Computed values

Calculations on FrGa3 in I-4m2 with r²SCAN yield a pressure derivative of the band gap of 38.5 meV/GPa, a calculated ∂Eg/∂(ln V) of -1.31 eV, a calculated volume deformation potential of the minimum direct band gap of -2.29 eV and an inverse volume compressibility of 34.0 GPa.
With r²SCAN, we obtain for Cd2Ru2O7 in Fd-3m a pressure derivative of the band gap of -6.1 meV/GPa, a calculated ∂Eg/∂(ln V) of 1.10 eV, a calculated volume deformation potential of the minimum direct band gap of 1.38 eV, a d(log moment)/d(log volume) of 0.20 and an inverse volume compressibility of 181 GPa.
Calculations on BaAu2SnSe3S in P1 with r²SCAN+rVV10 yield a pressure derivative of the band gap of -146 meV/GPa, a calculated ∂Eg/∂(ln V) of 4.57 eV, a calculated volume deformation potential of the minimum direct band gap of 4.69 eV and an inverse volume compressibility of 31.3 GPa.
Calculations on RuSeS in Fdd2 with r²SCAN yield a pressure derivative of the band gap of 10.5 meV/GPa, a calculated ∂Eg/∂(ln V) of -1.58 eV, a calculated volume deformation potential of the minimum direct band gap of -3.18 eV and an inverse volume compressibility of 151 GPa.
Calculations on Zn2NiV3O8 in C2 with r²SCAN+U yield a pressure derivative of the band gap of -2.9 meV/GPa, a calculated ∂Eg/∂(ln V) of 0.53 eV, a calculated volume deformation potential of the minimum direct band gap of 0.51 eV, a d(log moment)/d(log volume) of 0.14 and an inverse volume compressibility of 185 GPa.
Calculations on Sr5Si2N6 in C2/m with r²SCAN yield a pressure derivative of the band gap of 62.6 meV/GPa, a calculated ∂Eg/∂(ln V) of -5.25 eV and an inverse volume compressibility of 83.9 GPa.
Calculations on Ba3Se2S in Immm with r²SCAN+rVV10 yield a pressure derivative of the band gap of -36.9 meV/GPa, a calculated ∂Eg/∂(ln V) of 1.56 eV, a calculated volume deformation potential of the minimum direct band gap of 2.14 eV and an inverse volume compressibility of 42.4 GPa.
With r²SCAN, we obtain for AgBi6O4(AsO4)4 in P-1 a pressure derivative of the band gap of -10.7 meV/GPa, a calculated ∂Eg/∂(ln V) of 0.63 eV and an inverse volume compressibility of 58.9 GPa.
Calculations on PtTiO4 in I41md with r²SCAN yield a pressure derivative of the band gap of 5.3 meV/GPa, a calculated ∂Eg/∂(ln V) of -1.30 eV, a calculated volume deformation potential of the minimum direct band gap of -1.31 eV and an inverse volume compressibility of 244 GPa.
With r²SCAN+U, we obtain for ZnCr2SnO6 in R3 a pressure derivative of the band gap of 12.8 meV/GPa, a calculated ∂Eg/∂(ln V) of -2.61 eV, a calculated volume deformation potential of the minimum direct band gap of -2.61 eV, a d(log moment)/d(log volume) of 0.17 and an inverse volume compressibility of 204 GPa.
Calculations on Ca2Pd(PO4)2 in C2/m with r²SCAN yield a pressure derivative of the band gap of 13.5 meV/GPa, a calculated ∂Eg/∂(ln V) of -1.06 eV, a calculated volume deformation potential of the minimum direct band gap of -1.02 eV and an inverse volume compressibility of 78.7 GPa.
With r²SCAN+U, we obtain for Ba3FeSbO7 in I4mm a pressure derivative of the band gap of -24.4 meV/GPa, a calculated ∂Eg/∂(ln V) of 2.36 eV, a calculated volume deformation potential of the minimum direct band gap of -1.19 eV, a d(log moment)/d(log volume) of 0.06 and an inverse volume compressibility of 96.7 GPa.
As measured, BeS (F-43m) has a bulk modulus of 105 GPa. With r²SCAN, we obtain for beryllium monosulfide (BeS) in P42/mnm a pressure derivative of the band gap of -39.1 meV/GPa, a calculated ∂Eg/∂(ln V) of 3.50 eV, a calculated volume deformation potential of the minimum direct band gap of 2.89 eV and an inverse volume compressibility of 89.4 GPa.
Calculations on N2O3 in P212121 with r²SCAN+rVV10 yield a pressure derivative of the band gap of -37.4 meV/GPa, a calculated ∂Eg/∂(ln V) of 0.39 eV, a calculated volume deformation potential of the minimum direct band gap of 0.32 eV and an inverse volume compressibility of 10.4 GPa.